Within HSEsol, ordered Cd$_{0.5}$Zn$_{0.5}$S$_2$ in P2$_1$/c is found to have a volume of 18.7 Å³/atom.
C5H9NO5Rh in P-1 was studied in r2SCAN+rVV10, where its volume equals 9.4 Å³/atom. As measured, it has a volume of 9.78 Å³/atom (diffraction).
LiAg2TaSe4 in Ima2 was studied in DFT (r2SCAN), where its volume equals 27.2 Å³/atom.
Within DFT (r2SCAN), Fe$_6$CN$_2$ in C2/m is found to have a volume of 10.0 Å³/atom.
Within hybrid DFT (HSE06), KAcPH in P4/nmm is found to have a volume of 23.1 Å³/atom.
Within r2SCAN+rVV10, La$_3$FeBi in Amm2 is found to have a volume of 30.0 Å³/atom.
Within SOGGA11, YZrAl4 in F-43m is found to have a volume of 19.5 Å³/atom.
Y$_4$FeNi$_3$ in I4/mmm was studied in DFT (PBEsol), where its volume equals 18.3 Å³/atom.